Simulation summary

crystal	space group	case	theory	remark	top zone-centre optical mode [cm-1]	experiment
orthorhombic Cd$_4$LaZn	Pmma	-	PET-OMAD-S (machine-learned potential)	without LO-TO splitting	185	-
orthorhombic Ba(OCN)I	Pnma	-	DFT (r2SCAN)	without LO-TO splitting	2278	-
rhombohedral SnGe$_4$SSe$_4$	R3m	-	PET-OMAD-S (machine-learned potential)	without LO-TO splitting	240	-
HfZrSnS6	R3	on the lattice of HfTiSnS6	rVV10	without LO-TO splitting	329	-
monoclinic CdZnSeTe	Cc	-	PET-OMAD-S (machine-learned potential)	without LO-TO splitting	209	-
cubic V$_2$WFe	Fm$\bar{3}$m	-	MACE-MPA-0 (machine-learned potential)	without LO-TO splitting	234	-
tetragonal MoPt$_7$	I4/mmm	-	EAM (force field)	without LO-TO splitting	173	-
tetragonal HfZrB$_2$	P4/mmm	-	DFT-LDA	without LO-TO splitting	565	-
orthorhombic Ga$_2$AlSb$_3$	Cmc2$_1$	-	DFT (PBEsol)	without LO-TO splitting	306	-
triclinic ZnYGaSe$_2$STe	P1	lattice parameters set to ZnInGaSe$_2$STe values	DFT (r2SCAN)	without LO-TO splitting	334	-
SrCa2SnO	P4/mmm	-	hybrid DFT (HSE06)	without LO-TO splitting	314	-
hexagonal Gd$_2$O$_3$	-	-	DFT (r2SCAN)	without LO-TO splitting	475	Gd2O3 (Ia-3): highest zone-centre phonon 569 cm⁻¹ (powder, Raman)
CdO	R3m	-1% uniaxial strain along [0001]	PET-OMat-S+D3(BJ) (machine-learned potential)	without LO-TO splitting	442	unstrained CdO (rocksalt, Fm-3m): highest zone-centre phonon 262 cm⁻¹ (infrared measurements)
Mg2YPd2	I4/mmm	on the lattice of Mg2YNi2	DFT (PBEsol)	without LO-TO splitting	380	-
tetragonal InGaSb$_2$	P$\bar{4}$m2	-	DFT (r2SCAN)	without LO-TO splitting	211	-
Cu2In3Si2	C2/m	-	PET-MAD-S 1.6 (machine-learned potential)	without LO-TO splitting	304	-
In2GaAlSb3As	P1	+2% biaxial strain in the (001) plane	DFT (r2SCAN)	without LO-TO splitting	317	-
tetragonal Aurivillius-phase BaBi$_4$Ti$_4$O$_{15}$	-	-	DFT (r2SCAN)	has imaginary modes; without LO-TO splitting	836	-
tetragonal Cu$_6$TaNbS$_8$	P$\bar{4}$m2	-	DFT (r2SCAN)	without LO-TO splitting	435	-
tetragonal Ta$_2$V	P4/nmm	-	PET-OMat-S (machine-learned potential)	without LO-TO splitting	204	-
tetragonal CdSnSe$_2$	P4/mmm	-	DFT (PBEsol)	without LO-TO splitting	129	-
monoclinic TeSe$_3$O$_{12}$	P2	[001]–[010] shear strain: +4.5%	DFT (PBEsol)	without LO-TO splitting	733	-
orthorhombic W$_3$Cr	Cmmm	-	DFT (r2SCAN)	without LO-TO splitting	297	-
rhombohedral Tl$_2$PbMo$_2$O$_8$	R$\bar{3}$m	-	DFT (r2SCAN)	has imaginary modes; without LO-TO splitting	923	-